KBiTe₂ [No. 166], at a temperature of 300 K by r2SCAN+rVV10 -> cubic-to-harmonic force ratio in percent at classical thermal displacements 25, four-phonon share of heat-carrying phonon scattering in per cent 12, coherences' conductivity κC as a percentage of total lattice thermal conductivity 8
Li₂SnSe₃ [No. 9] by DFT-HSE06 -> theoretical minimum vertical gap between the valence and conduction bands 2.21 eV, theoretical Eg^SOC 2.12 eV, theoretical spin-orbit-corrected direct band-gap energy 2.12 eV
C10H10Br2O2 [Cc] by r2SCAN+rVV10 -> C 2p orbital occupancy per atom 2.7, occupied C 2p band center relative to the valence band maximum -4.54 eV, H 1s orbital occupancy per atom 0.7, occupied H 1s band center relative to the valence band maximum -4.63 eV, O 2p orbital occupancy per atom 4.5, occupied O 2p band center relative to the valence band maximum -3.23 eV
CaY₂HfSe₆ [No. 15] by DFT-r2SCAN -> theoretical density 5.05 g/cc, energy relative to competing phases 14 meV atom⁻¹, crystal binding energy relative to isolated atoms 5.20 eV/atom
CBrN [No. 129], P = 1.5 GPa by DFT (LDA) (remark: without LO-TO splitting) -> top zone-centre optical mode 2210 cm⁻¹; vs experiment: CBrN (Pmmn) at ambient pressure: highest zone-centre phonon = 2190 cm⁻¹ (polycrystal, 78 K, Raman)
CaScAu₂Si₂ [No. 187] by DFT-r2SCAN -> imaginary part of the interband dielectric function at 3 eV 20, imaginary part of the interband dielectric function at 5 eV 7.9
SiGe₅ [No. 44] by DFT-r2SCAN -> average volume per atom 22 Å³ per atom
post-perovskite CaPtO₃ by DFT-HSE06 -> largest eigenvalue of the HSE06 κl tensor at room temperature 47.44 W/mK
RbAgBrF [P-6m2] by r2SCAN with spin–orbit coupling -> SOC-induced valence-band spin splitting 72 meV, spin splitting of the conduction band 0.00 meV
Cr3Si-type Nb₃Rh, Ta-for-Nb substitution (Ta_Nb), 1-in-24 replacement by r2SCAN+SOC -> DOS within ~0.4 eV of EF 0.808 states/eV per atom
In2TeO6 [P321], O vacancy, site 6g at 0.13 0.59 0.27 by DFT-HSE06 (remark: further charges may be stable) -> (2+/+) charge transition level above the VBM 2.07 eV, (2+/+) charge transition level below the CBM 1.02 eV, (+/0) charge transition level above the VBM 2.21 eV, (+/0) charge transition level below the CBM 0.88 eV
B₈O [No. 8] by DFT-r2SCAN -> average net Bader charge per B atom 0.21 e, average net Bader charge per O atom -1.67 e
Sr₁₀Bi₃Sb₃ [No. 189] by r2SCAN+rVV10 -> magnetic polarization J 0.038 T, spin polarisation at the Fermi level 21 %
LaPtBi [P63mc] by r2SCAN+rVV10 -> Vzz(La) 2.24 ×10²¹ V/m², asymmetry parameter of the electric field gradient at La 0.00, absolute value of eQV_zz/h at the lanthanum nucleus 11.1 MHz, highest NQR transition frequency for La 2.39 MHz, Vzz(Bi) -8.36 ×10²¹ V/m², asymmetry parameter of the electric field gradient at Bi 0.00
BaMg₉Ag₃ [No. 12] by DFT-r2SCAN -> enthalpy of formation -0.1 eV/atom
LaBiCu₂O₂Te₂ [No. 99] by DFT-r2SCAN -> DOS at EF with SOC 0.008 per eV per atom
Sr₃CuSn₃ [No. 2], neutral Sn-site vacancy (V_Sn) (next to 3 Cu), cell size N_atoms = 28 by DFT-r2SCAN -> DOS within ~0.4 eV of EF 0.300 states/eV per atom
Ca₂AlGaSb₂O₁₀ [No. 5] by DFT-PBEsol -> frequency of the lowest Γ-point optical mode (negative values denote imaginary frequencies) 49.16 cm⁻¹, ⟨ε∞⟩ 3.693, static refractive index n(0) averaged over directions 1.922
FeSeCl₇ [No. 1] by r2SCAN+U+rVV10 -> single-crystal elastic constant C44 7.5 GPa, single-crystal elastic constant C55 7.2 GPa, single-crystal elastic constant C66 8.9 GPa, single-crystal elastic constant C14 0.2 GPa, single-crystal elastic constant C15 -1.1 GPa, single-crystal elastic constant C16 1.5 GPa
LaRuC₂ [No. 38] by DFT-r2SCAN -> L* value 72, color coordinate a* 1, b* value 2, C* 2
Ti₃Ni₂Al₃ [No. 189] by DFT-r2SCAN -> free-carrier plasma frequency 2.90 eV, vF,rms 2.49 ×10⁵ m/s, ρ0λ product 16.7 ×10⁻¹⁶ Ω m², minimum plasma energy ħω_p 2.21 eV, maximum plasma frequency 3.94 eV, figure of merit ρλ along the optimal transport axis 10.7 ×10⁻¹⁶ Ω m²
Fe2PdCu [P4mm] by DFT-r2SCAN -> enthalpy of formation 0.0 eV/atom
ScPd₄Ga [No. 12] by DFT-r2SCAN -> average net Bader charge per Sc atom 1.63 e, average net Bader charge per Pd atom -0.53 e, average net Bader charge per Ga atom 0.47 e
InSb₂Se [No. 2], (010) facet, d_slab = 7.0 Å by DFT-r2SCAN -> surface energy 0.0 J m-2